Formula, Symmetry, System, Functional, Average volume per atom [Å3/atom], experiment
Rb2TeO3, P321, +1.5% biaxial strain in the (0001) plane, r2SCAN-L, 23, unstrained Rb2TeO3 (C2/m): volume 22.73 Å³/atom (diffraction)
rhombohedral Tl3CrSb3S8, R-3m, -, r2SCAN+rVV10, 25, -
TlB3O5, P212121, -, DFT-r2SCAN, 12, volume 12.18 Å³/atom (diffraction)
ThGeSe, I4/mmm, -, DFT-r2SCAN, 24, -
rhombohedral Pd3Te2, R32, -, TM, 21, -
monoclinic YPSe4, P21/c, -, r2SCAN+rVV10, 27, -
hexagonal Co3Si, P63/mmc, -, DFT (LDA), 10, -
monoclinic Ca3TiV12O32, C2/m, -, DFT-HSE06, 13, -
orthorhombic Ag2PdO2, Immm, -, optB86b-vdW, 14, volume 13.56 Å³/atom (diffraction)
tetragonal ordered Mo0.5W0.5O3, P4mm, -, PET-OMat-S (machine-learned potential), 14, -
BaLa2Zn3, P4/mmm, -, DFT-HSE06, 29, -
hexagonal LuBO3, P63/m, -, PBE0, 14, LuBO3 (R-3c): volume 11.31 Å³/atom (diffraction)
Ti2Ag, I4/mmm, -, PET-OMat-S (machine-learned potential), 17, -
rhombohedral Rb3K2CuAsP, R3m, -, DFT-PBEsol, 31, -
Rb2Pu3TiO12, R-3, -, r2SCAN+U, 17, -
monoclinic ordered Sn0.25Si0.375Ge0.375, Pm, -, DFT-PBEsol, 24, -